compound  symmetry  case  observed  functional  remark  result
YPS4  P-1  at 300 K  -  r2SCAN+rVV10  -  lattice thermal conductivity 2.3 W/(m K); isotopically pure lattice thermal conductivity 2.3 W/(m K); lattice thermal conductivity in 100 nm grains 1.7 W/(m K); lattice thermal diffusivity 1.6 mm²/s; isochoric heat capacity 1.50 MJ/(m³ K); heat capacity weighted anharmonic linewidth percent of frequency 1.8
β-TiBr3  -  at a temperature of 600 K  -  r2SCAN+U+rVV10  -  lattice thermal conductivity (c) 4.1 W/(m K)
Cr4V2O9  P-3c1  at 300 K  -  r2SCAN+U  -  lattice thermal conductivity 20 W/(m K); isotopically pure lattice thermal conductivity 20 W/(m K); lattice thermal conductivity in 100 nm grains 12 W/(m K); lattice thermal diffusivity 6.6 mm²/s; isochoric heat capacity 3.05 MJ/(m³ K); heat capacity weighted anharmonic linewidth percent of frequency 0.84
PtRb2Te2  No. 71  at a temperature of 300 K  -  r2SCAN+rVV10  -  lattice thermal conductivity (a) 3.5 W/(m K); lattice thermal conductivity (b) 1.0 W/(m K); lattice thermal conductivity (c) 1.2 W/(m K)
V2Ca2O7  No. 2  at a temperature of 600 K  -  r2SCAN meta-GGA  -  lattice thermal conductivity (a) 1.8 W/(m K); lattice thermal conductivity (b) 1.6 W/(m K); lattice thermal conductivity (c) 1.4 W/(m K)
CuYSrSe2S  No. 63  at a temperature of 300 K  -  r2SCAN meta-GGA  -  lattice thermal conductivity 2.1 W/(m K); isotopically pure lattice thermal conductivity 2.1 W/(m K); lattice thermal conductivity in 100 nm grains 1.6 W/(m K); lattice thermal diffusivity 1.2 mm²/s; isochoric heat capacity 1.70 MJ/(m³ K); heat capacity weighted anharmonic linewidth percent of frequency 3.5
BiMgSr2Sb  No. 36  at a temperature of 300 K  -  r2SCAN+rVV10  -  lattice thermal conductivity 1.8 W/(m K); isotopically pure lattice thermal conductivity 1.8 W/(m K); lattice thermal conductivity in 100 nm grains 1.3 W/(m K); lattice thermal diffusivity 1.6 mm²/s; isochoric heat capacity 1.16 MJ/(m³ K); heat capacity weighted anharmonic linewidth percent of frequency 1.6
MgGeP2O8  No. 12  at a temperature of 300 K  -  r2SCAN meta-GGA  -  lattice thermal conductivity (a) 10 W/(m K); lattice thermal conductivity (b) 14 W/(m K); lattice thermal conductivity (c) 5.9 W/(m K)
Hf3Ge  No. 86  at a temperature of 600 K  -  r2SCAN meta-GGA  metallic, and in good metals electrons carry most of the heat; the lattice part leaves out scattering by electrons, so may be too high  lattice thermal conductivity (a) 1.2 W/(m K); lattice thermal conductivity (b) 1.2 W/(m K); lattice thermal conductivity (c) 1.5 W/(m K)
ordered Ga0.75Al0.25N  No. 215  at a temperature of 300 K  -  r2SCAN meta-GGA  -  lattice thermal conductivity 130 W/(m K); isotopically pure lattice thermal conductivity 140 W/(m K); lattice thermal conductivity in 100 nm grains 34 W/(m K); lattice thermal diffusivity 50 mm²/s; isochoric heat capacity 2.52 MJ/(m³ K); heat capacity weighted anharmonic linewidth percent of frequency 0.35
BaTe2  No. 140  at a temperature of 300 K  -  r2SCAN+rVV10  -  lattice thermal conductivity (a) 1.6 W/(m K); lattice thermal conductivity (b) 1.6 W/(m K); lattice thermal conductivity (c) 1.6 W/(m K)
R-Nb2O5  C2/m  at 300 K  Nb2O5 (amorphous): thermal conductivity 1 W/(m K) (film, 298 K, before heating, picosecond thermoreflectance)  r2SCAN meta-GGA  -  lattice thermal conductivity 9.4 W/(m K); isotopically pure lattice thermal conductivity 9.4 W/(m K); lattice thermal conductivity in 100 nm grains 6.8 W/(m K); lattice thermal diffusivity 4.2 mm²/s; isochoric heat capacity 2.22 MJ/(m³ K); heat capacity weighted anharmonic linewidth percent of frequency 2.6
rutile GeO2  -  at a temperature of 300 K  GeO2 (P42/mnm): thermal conductivity 52.9 W/(m K) (film, 1100 nm, along c, 300 K, time-domain thermoreflectance)  r2SCAN meta-GGA  -  lattice thermal conductivity 47 W/(m K); isotopically pure lattice thermal conductivity 49 W/(m K); lattice thermal conductivity in 100 nm grains 26 W/(m K); lattice thermal diffusivity 16 mm²/s; isochoric heat capacity 3.01 MJ/(m³ K); heat capacity weighted anharmonic linewidth percent of frequency 0.86
MnK2Te2  No. 72  at a temperature of 300 K  -  r2SCAN+rVV10  -  lattice thermal conductivity 1.0 W/(m K); isotopically pure lattice thermal conductivity 1.1 W/(m K); lattice thermal conductivity in 100 nm grains 0.75 W/(m K); lattice thermal diffusivity 0.92 mm²/s; isochoric heat capacity 1.14 MJ/(m³ K); heat capacity weighted anharmonic linewidth percent of frequency 3.1
ZnGeAsP  R3m  at 600 K  -  r2SCAN meta-GGA  metallic, and in good metals electrons carry most of the heat; the lattice part leaves out scattering by electrons, so may be too high  lattice thermal conductivity (a) 12 W/(m K); lattice thermal conductivity (b) 12 W/(m K); lattice thermal conductivity (c) 5.8 W/(m K)
La4Si2O7S3  No. 141  at a temperature of 300 K  -  r2SCAN meta-GGA  -  lattice thermal conductivity 1.8 W/(m K); isotopically pure lattice thermal conductivity 1.8 W/(m K); lattice thermal conductivity in 100 nm grains 1.4 W/(m K); lattice thermal diffusivity 0.91 mm²/s; isochoric heat capacity 1.93 MJ/(m³ K); heat capacity weighted anharmonic linewidth percent of frequency 2.3